Calculated properties

Task: estimate the DFT-r2SCAN result for AuO₂Y [R3̄m, no. 166].
Answer: electronic permittivity by r2SCAN 5.12

Q: What does DFT-PBEsol give for C₂MoSi [P4̄m2, no. 115]?
A: The elastic constant C13 is 185.0 GPa, the elastic constant C33 is 346.1 GPa, the elastic constant C44 is 56.14 GPa, the Drude plasma energy (mean over directions) is 5.442 eV, the Drude plasma energy (in the basal plane) is 5.684 eV and the Drude plasma energy (along c) is 4.923 eV.

Task: estimate the DFT-r2SCAN result for Bi₂CaGa₂ [R3̄m, no. 166].
Answer: density 6.62 g/cm³, energy above competing phases 26 meV/atom, cohesive energy 2.84 eV/atom and states at Fermi level 0.05 per eV per atom

Task: estimate the DFT-r2SCAN result for CaGaGeIr₃ [P6̄m2, no. 187].
Answer: density 12.20 g/cm³, cohesive energy 5.58 eV/atom and states at Fermi level 0.48 per eV per atom

Task: estimate the DFT-HSE06 result for O₅TaV [P2₁/c, no. 14].
Answer: calculated least direct gap 3.80 eV

Task: estimate the DFT-r2SCAN result for titanium aluminide (TiAl) [I4₁/amd, no. 141].
Answer: mean Fermi velocity 3.228 10⁵ m/s

Task: estimate the the Hubbard-I limit (on PBEsol, with multiplets scaled to measurement) result for NdOs2B2 [Fddd].
Answer: f ion's valence in the Hubbard-I limit 3 and energy to bring an electron from the filled bands into the f shell, in the Hubbard-I limit 2.9 eV

Task: estimate the DFT-r2SCAN result for aluminum nitride (AlN) (+1.2% uniaxial strain parallel to [11̄00]).
Answer: energy relative to the unstrained cell 1.560 meV/atom and uniaxial stress, positive in tension 4.209 GPa

Task: estimate the DFT-PBE result for TiCl3 [R-3c].
Answer: calculated band gap 0.00 eV

Q: What does DFT-PBEsol give for Al₄LiNi₂ [P4/mmm, no. 123]?
A: The resistivity at 300 K is 5.8 μΩ cm.

Q: What does DFT-r2SCAN give for CsB(OH)4·2H2O [Cc]?
A: The formation energy is -1.43 eV per atom.

Q: What does r2SCAN+rVV10 give for Ba₂Mg₃MnSb₄ [P3m1, no. 156]?
A: The mean electron effective mass is 0.71 electron masses.

Q: What does DFT-PBEsol give for ordered Cs₀.₅Na₀.₅I [P4/mmm, no. 123]?
A: The shear modulus (Hill average) is 5.30 GPa, the Young's modulus (Hill average) is 13.86 GPa, the highest zone-centre vibration of the computed cell is 99.68 cm⁻¹, the Poisson's ratio (Hill average) is 0.308, the longitudinal speed of sound in a polycrystal is 2.300 km/s and the transverse speed of sound in a polycrystal is 1.211 km/s.

Task: estimate the DFT-r2SCAN result for K₂LiNa₃Sb₂ [R3m, no. 160].
Answer: formation energy -0.59 eV per atom

Q: What does DFT-PBE give for B₂GaN₂P [I4̄m2, no. 119] ((001) plane strained biaxially by +3.6%)?
A: The calculated smallest direct gap is 0.979 eV.

Q: What does DFT-HSE06 give for CoH₆MgNa [F4̄3m, no. 216]?
A: The calculated least direct gap is 3.78 eV.

Task: estimate the DFT-PBE result for Be(HCO₂)₂ [I4̄2d, no. 122].
Answer: density 0.77 g/cm³, energy above competing phases 113 meV/atom and cohesive energy 5.35 eV/atom

Task: estimate the DFT-r2SCAN result for IN₃Na₂ [P2₁/c, no. 14].
Answer: density 2.86 g/cm³, energy above competing phases 26 meV/atom and cohesive energy 3.52 eV/atom

Q: What does DFT-PBE give for Li3CuC6 [C2/m]?
A: The density is 2.61 g/cm³, the energy above competing phases is 65 meV/atom, the cohesive energy is 5.50 eV/atom and the states at Fermi level is 0.24 per eV per atom.

Task: estimate the PBE+U result for Eu2AgSi3 [Fddd].
Answer: largest spin moment on one atom 6.740 μB

Q: What does phonons alone in PBEsol, at 300 K give for B₂In₂Mg₃ [P6̄m2, no. 187]?
A: The mean free path of electrons at 300 K is 13.3 nm.

Q: What does RPBE give for a (001)-oriented In₅NdRh surface [P4/mmm, no. 123]?
A: The adsorption energy of H by RPBE is 0.04 eV, the adsorption energy of CH3 by RPBE is 0.97 eV and the adsorption energy of H less that of CH3 by RPBE is -0.93 eV.

Task: estimate the PET-OMat-S (machine-learned potential) result for Al₂Ga₂La [P3̄m1, no. 164].
Answer: lowest optical phonon at the zone centre (negative if imaginary) 52.48 cm⁻¹

Q: What does DFT-PBE give for the (110) surface of TiMoSi4 [F222] (4.1 Å film)?
A: The density of states within about 0.2 eV of the Fermi level is 0.499 states/eV per atom.